DFT results

As measured, FeVO4 (Cmcm) has a volume of 11.86 Å³/atom (diffraction). Within PET-OMat, anharmonic (SCPH), at 300 K, on a structure that the potential relaxed and DFT didn't, FeVO4 (iron vanadate) (F-43m, no. 216) (temperature: 300) is found to have an equilibrium volume at 300 K (SCPH, MLIP) of 23.86 Å³/atom and a lattice vibrational entropy at T = 300 K (SCPH, ML force field) of 133.2 J/(mol K).
Within PET-OMAD, anharmonic (SCPH), at 300 K, on a structure that the potential relaxed and DFT didn't, Ca2(O2)F2 (C2/m) (temperature: 300) is found to have an equilibrium volume at 300 K (SCPH, MLIP) of 13.12 Å³/atom and a lattice vibrational entropy at T = 300 K (SCPH, ML force field) of 129.6 J/(mol K).
Within PET-OMAD, anharmonic (SCPH), at 300 K, on a structure that the potential relaxed and DFT didn't, Nb4MoGaAl2 (I4/mcm, no. 140) (temperature: 300) is found to have an equilibrium volume at 300 K (SCPH, MLIP) of 16.47 Å³/atom and a lattice vibrational entropy at T = 300 K (SCPH, ML force field) of 233.6 J/(mol K).
Within PET-OMAD, anharmonic (SCPH), at 300 K, on a structure that the potential relaxed and DFT didn't, Cs2Sb3Te6 (C2/m, no. 12) (temperature: 300) is found to have an equilibrium volume at 300 K (SCPH, MLIP) of 40.81 Å³/atom and a lattice vibrational entropy at T = 300 K (SCPH, ML force field) of 585 J/(mol K).